First-principles data

Within evGW0@PBEsol, NaSbTe₂ in R-3m is found to have a calculated band gap Eg of 1.24 eV. Experiment gives NaSbTe2 (alloy, Fm-3m) a band gap of 0.47 eV. Within r2SCAN+U, Ti₂Mn₆Ca₇SrO₂₃ in P1 is found to have a volume dependence of the magnetic moment, ∂ln m/∂ln V of 0.46 and a bulk modulus B of 169 GPa. Within r²SCAN, Ag2CdSiO4 in Pc is found to have a shear modulus G of 12 GPa and a Young's modulus of 33 GPa. A neutral Na interstitial in β-sodium azide (32-atom cell, N-rich) was studied in DFT-LDA (remark: doubtful: it includes the strain energy of another functional's geometry), where its defect formation energy equals 2.96 eV. BiSb₃S₆ in Cm was studied in rVV10, where its d_avg (S site to first-shell neighbours) equals 2.857 Å. P-type carriers in anhydrite III (calcium sulfate) in P6₄22 was studied in r2SCAN with spin–orbit coupling, where its (S²σ/τ)_max at T = 300 K equals 6.4 ×10¹⁰ W/(m K² s), its (S²σ/τ)_max at T = 600 K equals 9.6 ×10¹⁰ W/(m K² s) and its (S²σ/τ)_max at T = 900 K equals 11 ×10¹⁰ W/(m K² s). Within r2SCAN+rVV10, the tetragonal LiOH(001)/tetragonal BaSrTi₂O₆(110) [perovskite (100)] interface is found to have a work of interfacial separation of 0.665 J/m^2, a d_min (film–substrate) of 1.55 Å and an interface dipole (ID) of -2.35 eV. Within r²SCAN, AgZrSc₂(311) in Fm-3m is found to have an electron work function of 3.20 eV. Within GGA-PBEsol, Zn₅MgS₄Se₂ in P3m1 is found to have a lowest optical phonon frequency at Γ (imaginary shown as negative) of 31.34 cm^-1, an orientationally averaged electronic relative permittivity εr,∞ of 6.112, a lattice thermal conductivity (κxx + κyy + κzz)/3 at 300 K of 11.95 W/m-K, a κL perpendicular to c at 300 K of 14.01 W/m-K, a directionally averaged lattice thermal conductivity at 300 K without isotope scattering of 12.50 W/m-K and an orientationally averaged refractive index in the long-wavelength limit of 2.472. Within HSE, Mn on Ga's site in GaAl7O12 in R-3 is found to have a ZPL energy for hole capture by the -1 charge state of 3.73 eV, a reorganization energy for hole capture by the q = -1 defect of 1.51 eV, a ⟨ħω⟩ (h⁺ capture, initial q = -1) of 74 meV, a lower bound on the HR factor for hole capture at charge -1 of 20.4, a classical barrier for nonradiative hole capture in charge state -1 of 0.82 eV and an emission maximum assuming radiative hole capture by a center of charge -1 of 2.22 eV. Within r²SCAN, Cr₃V₅ in P4/mmm is found to have a volume dependence of the magnetic moment, ∂ln m/∂ln V of 7.66. Within r²SCAN, Wadsley–Roth Nb₉O₂₅P in I-4 is found to have an E_above_hull of 0.0 meV atom⁻¹, a cohesive energy of 6.64 eV/atom and a density of 4.48 g cm⁻³. Within GGA-PBEsol, palladium sulfide in P-3m1 (under +2% of biaxial strain in the (0001) plane) is found to have a length of lattice vector a of 3.658 Å and a lattice parameter c of 5.535 Å. Sn₂USrS₆ in R3 was studied in r2SCAN+rVV10 shifted to the HSE06 gap, where its real part of the refractive index at 589 nm with the electric field perpendicular to c equals 2.78 and its refractive index along the c axis at 589 nm equals 2.17. P₂Te₂O₉ in Cc was studied in r²SCAN, where its stiffness coefficient c46 equals 6.5 GPa. BiYRa₂O₆ in Fm-3m was studied in r²SCAN, where its 4d orbital population per Y atom (occupied states) equals 1.4, its VBM-referenced center of mass of the occupied Y 4d partial DOS equals -2.12 eV, its 6s orbital population per Bi atom (occupied states) equals 0.9, its VBM-referenced center of mass of the occupied Bi 6s partial DOS equals -8.19 eV, its 6p orbital population per Bi atom (occupied states) equals 1.1 and its VBM-referenced center of mass of the occupied Bi 6p partial DOS equals -3.52 eV. 4H-SiC covered by amorphous Si₀.₉La₀.₁O₁.₁₉N₀.₅₁ was studied in r2SCAN with hybrid band edges (remark: a learned potential made the glass), where its valence band offset (barrier for holes from 4H-SiC into Si₀.₉La₀.₁O₁.₁₉N₀.₅₁) equals 1.147 eV. Within r²SCAN, Fe₃Ge in Pm-3m (+1.6% biaxial strain in the (001) plane, other dimensions held) is found to have an average DOS within approximately ±0.2 eV of the Fermi level of 0.393 states/eV per atom, a Fermi velocity averaged over the Fermi surface of 5.415 10⁵ m/s, a spin polarization near the Fermi level of 3.26 %, a highest spin moment of any atom of 2.787 μ_B, an E_strain of 6.671 meV atom⁻¹ and an average in-plane stress (tensile positive) of 5.422 GPa. When unstrained Fe3Ge (Pm-3m) is measured, the ordered moment is 2.2 μB (for Fe, by magnetisation measurements). Within r²SCAN, Zn₂Tl₂RbF₇ in I4/mmm is found to have an electron effective mass m* of 0.77 mₑ. Cd₄RbAs₃ in R-3m was studied in r²SCAN, where its shear modulus G equals 21 GPa and its Young's modulus equals 53 GPa. Within r²SCAN, TiThSi₃ in P6₃/mmc is found to have an imaginary part of the interband dielectric function at 0.5 eV of 53, an imaginary part of the interband dielectric function at 0.75 eV of 29, an imaginary part of the interband dielectric function at 1 eV of 16, an imaginary part of the interband dielectric function at 1.25 eV of 22, an imaginary part of the interband dielectric function at 1.5 eV of 23 and an imaginary part of the interband dielectric function at 2 eV of 23. YPd2 in Cmcm was studied in r²SCAN, where its optical dielectric constant (real part, 633 nm) equals 5.4 and its ε2 at 633 nm equals 14. AuAgMg₂ in P4/mmm was studied in r²SCAN, where its absorption cross section per particle volume (C_abs/V) for a small sphere immersed in water, 400 to 700 nm equals 11 μm²/μm³ and its absorption cross section per particle volume (C_abs/V) for a small sphere immersed in water, 700 to 1350 nm equals 1.8 μm²/μm³. KFr₃Se₂ in P-4m2 was studied in r2SCAN+rVV10, where its valence-band separation Ev1 − Ev2 equals 0.07 eV. Within r²SCAN, a neutral missing K atom in KSbP₂O₈ in R-3 (K-rich) is found to have an unrelaxed defect formation energy of 6.95 eV and a ΔM_tot of 1 μ_B. GaCoLa₃S₇ in P6₃ was studied in r²SCAN, where its average on-site force constant of La equals 112 N/m, its average on-site force constant of Co equals 69 N/m, its average on-site force constant of Ga equals 192 N/m and its average on-site force constant of S equals 108 N/m. Within r2SCAN with spin–orbit coupling, electrons in WMoSe4 in Cmm2 (remark: The undoped crystal's own electrons and holes change the coefficient by 10 μV/K or more up to 10¹⁸ per cm³ at 900 K, and the second set's often at heavier doping and lower temperature too. Those values hang on the gap, and on giving electrons and holes the same relaxation time. r2SCAN usually makes a gap too narrow. HSE06 gives these bands a gap of 1.43 eV) is found to have a Seebeck coefficient at 300 K and a carrier concentration of 1e+18 cm⁻³ of -550 μV K⁻¹, a Seebeck coefficient at 300 K and a carrier concentration of 1e+19 cm⁻³ of -354 μV K⁻¹, a Seebeck coefficient at 300 K and a carrier concentration of 1e+20 cm⁻³ of -176 μV K⁻¹ and a Seebeck coefficient at 300 K and a carrier concentration of 1e+21 cm⁻³ of -76 μV K⁻¹. Within r²SCAN, Ir₂TaScSb₂ in Pmn2₁ is found to have a mean Bader atomic volume of scandium of 11.0 Å³, a mean Bader atomic volume of tantalum of 15.0 Å³, a mean Bader atomic volume of iridium of 24.6 Å³ and a mean Bader atomic volume of antimony of 23.4 Å³. Zr₂PON in Pmma was studied in r2SCAN+rVV10, where its density equals 5.62 g cm⁻³, its ΔE vs. competing phases equals 6 meV atom⁻¹ and its cohesive energy equals 6.91 eV/atom. Within r2SCAN+rVV10, TiAg₃CsSe₄ in P-43m is found to have a valence-band separation Ev1 − Ev2 of 0.00 eV. The F–Zn complex (F_{O}–Zn_{Al}) in α-aluminum oxide in R-3c was studied in r²SCAN, where its trap level Et − Ev (+/0) equals 0.27 eV and its trap level Et − Ev (0/2−) equals 6.71 eV. Within r2SCAN+rVV10, C₁₀H₁₀Br₂Cl₄CoN₂ in P-1 is found to have a 2p orbital population per C atom (occupied states) of 2.5, a VBM-referenced center of mass of the occupied C 2p partial DOS of -6.06 eV, a 4p orbital population per Br atom (occupied states) of 4.9, a VBM-referenced center of mass of the occupied Br 4p partial DOS of -3.34 eV, a 3p orbital population per Cl atom (occupied states) of 5.6 and a VBM-referenced center of mass of the occupied Cl 3p partial DOS of -2.61 eV.